Experimental results

compound & method & unit-cell volume [Å³] \\
\hline
NaLa2RuO6 (P21/c, Z = 2, diffraction) & experiment & 264.9 \\